PET-OMAD-S (machine-learned potential) run on barium molybdate (BaMoO4) [#11] finished: volume per atom = 17.1 Å³/atom; vs experimental value: BaMoO4 (I41/a): volume 16.67 Å³/atom (298 K, diffraction)
HSE06 hybrid DFT run on Y2ScRh3Ni3In3 [Imm2], +0.5% biaxial strain in the (010) plane finished: density of states N(E) averaged over approximately EF ± 0.4 eV = 0.459 states/eV per atom, E_strain = 0.672 meV/atom, mean in-plane stress σ∥ (positive = tensile) = 1.148 GPa
r2SCAN meta-GGA run on La11Mn3C18 [#148] finished: Pugh's ratio B/G = 2.15, longitudinal sound velocity = 5.39 km/s, transverse wave speed cT = 2.89 km/s, Debye velocity = 3.22 km/s, Debye temperature TD = 375 K, glass limit of κ_lat = 0.95 W/(m·K)
r²SCAN+rVV10 with HSE06 band edges run on InAsS3 [Pnma], Fe on As's site finished: number of unpaired electrons in the +2 charge state = 3, number of unpaired electrons in the +1 charge state = 4, number of unpaired electrons in the 0 charge state = 5, number of unpaired electrons in the -1 charge state = 4